| Compound | Space group | Method | Modulus of elasticity in shear (isotropic) [GPa] | Young's modulus of a randomly oriented polycrystal [GPa] | Orientation-averaged Poisson's ratio | C11 [GPa] | C12 [GPa] | C13 [GPa] | experiment |
|---|---|---|---|---|---|---|---|---|---|
| rhodium metal (Rh) | Fm-3m, cubic | HSE06+D3 | 197 | 492 | 0.251 | 527 | 230 | 230 | shear modulus = 150 GPa (fcc, 293 K), Young's modulus = 379 GPa (fcc, 293 K), Poisson's ratio = 0.26 (fcc), C11 = 412.6 GPa (single crystal, 300 K), C12 = 193.5 GPa (single crystal, 300 K) |